Simulation summary

| formula | symmetry | experiment | method | remark | result |
|---|---|---|---|---|---|
| Al₅IrTi | #123 | - | r²SCAN | metallic, and in good metals electrons carry most of the heat | Wiedemann–Franz estimate of κe at T = 300 K 38 W/(m·K); Pugh's ductility index (B/G) 1.77; speed of sound (longitudinal) 6.39 km/s; transverse wave speed cT 3.63 km/s; average acoustic velocity 4.03 km/s; characteristic Debye temperature Θ 475 K; amorphous limit of the lattice thermal conductivity 1.2 W/(m·K) |
| Mn₂LuGe₂ | #139 | - | r²SCAN | metallic, and in good metals electrons carry most of the heat | electronic contribution to the thermal conductivity (WF law, PBEsol, 300 K) 8.1 W/(m·K); Pugh's ductility index (B/G) 1.56; speed of sound (longitudinal) 4.29 km/s; transverse wave speed cT 2.53 km/s; average acoustic velocity 2.80 km/s; characteristic Debye temperature Θ 323 K; amorphous limit of the lattice thermal conductivity 0.78 W/(m·K) |
| Ir3Ge7-type trimolybdenum heptaantimonide | - | Debye temperature = 283 K (polycrystal, calorimetric, relaxation calorimetry) | r²SCAN | metallic, and in good metals electrons carry most of the heat | Wiedemann–Franz estimate of κe at T = 300 K 2.9 W/(m·K); Pugh's ductility index (B/G) 2.06; speed of sound (longitudinal) 4.74 km/s; transverse wave speed cT 2.58 km/s; average acoustic velocity 2.88 km/s; characteristic Debye temperature Θ 304 K; amorphous limit of the lattice thermal conductivity 0.70 W/(m·K) |
| TaTi₂Si₆ | #21 | - | r²SCAN | metallic, and in good metals electrons carry most of the heat | Wiedemann–Franz estimate of κe at T = 300 K 58 W/(m·K); Pugh's ductility index (B/G) 1.15; speed of sound (longitudinal) 7.86 km/s; transverse wave speed cT 4.98 km/s; average acoustic velocity 5.48 km/s; characteristic Debye temperature Θ 675 K; amorphous limit of the lattice thermal conductivity 1.7 W/(m·K) |
| Pt₆TiMg | #123 | - | r²SCAN | metallic, and in good metals electrons carry most of the heat | Wiedemann–Franz estimate of κe at T = 300 K 39 W/(m·K); Pugh's ductility index (B/G) 2.22; speed of sound (longitudinal) 4.64 km/s; transverse wave speed cT 2.46 km/s; average acoustic velocity 2.75 km/s; characteristic Debye temperature Θ 332 K; amorphous limit of the lattice thermal conductivity 0.87 W/(m·K) |
| IrV₆Ge | #200 | - | r²SCAN | metallic, and in good metals electrons carry most of the heat | Wiedemann–Franz estimate of κe at T = 300 K 7.4 W/(m·K); Pugh's ductility index (B/G) 2.07; speed of sound (longitudinal) 6.45 km/s; transverse wave speed cT 3.50 km/s; average acoustic velocity 3.90 km/s; characteristic Debye temperature Θ 490 K; amorphous limit of the lattice thermal conductivity 1.3 W/(m·K) |
| Zn₂AgY₃ | #123 | - | r²SCAN | metallic, and in good metals electrons carry most of the heat | Wiedemann–Franz estimate of κe at T = 300 K 16 W/(m·K); Pugh's ductility index (B/G) 1.97; speed of sound (longitudinal) 4.29 km/s; transverse wave speed cT 2.36 km/s; average acoustic velocity 2.63 km/s; characteristic Debye temperature Θ 276 K; amorphous limit of the lattice thermal conductivity 0.62 W/(m·K) |
| Ca2Pt3Sb | R-3m | - | r²SCAN | metallic, and in good metals electrons carry most of the heat | Wiedemann–Franz estimate of κe at T = 300 K 54 W/(m·K); Pugh's ductility index (B/G) 2.31; speed of sound (longitudinal) 4.20 km/s; transverse wave speed cT 2.20 km/s; average acoustic velocity 2.46 km/s; characteristic Debye temperature Θ 271 K; amorphous limit of the lattice thermal conductivity 0.65 W/(m·K) |